First-principles data

Crystal	Symmetry	Case	Theory	Result
Ba2Ca(BO3)2	C2/m	pH: 7	a Pourbaix diagram (r2SCAN, with tabulated energies of ions and oxides)	Pourbaix decomposition energy at pH 7 and 1.23 V 0.31 eV/atom; dissolved plus gaseous atom fraction on an O- and H-free basis (pH = 7, E = 1.23 V) 100 %; volume ratio of oxygen-containing solid products to the parent phase at pH 7 and 1.23 V 0.0
Ge3Sn8C	P3m1	+3% biaxial strain in the (0001) plane, other dimensions held	HSE	density of states N(E) averaged over approximately EF ± 0.4 eV 0.106 states/eV per atom
Sn4PtBa	Cmcm	-	r²SCAN	CIELAB lightness 83; CIELAB a* 2; CIE 1976 b* coordinate 3; metric chroma C*ab 4
BaMgSbF7	P21/c	-	r2SCAN + spin-orbit coupling	energy separation of the spin-split valence bands 0.00 meV; coefficient α of the SOC-induced valence-band spin splitting 0.00 eV Å; CB spin splitting 0.00 meV; CB spin-splitting coefficient α 0.00 eV Å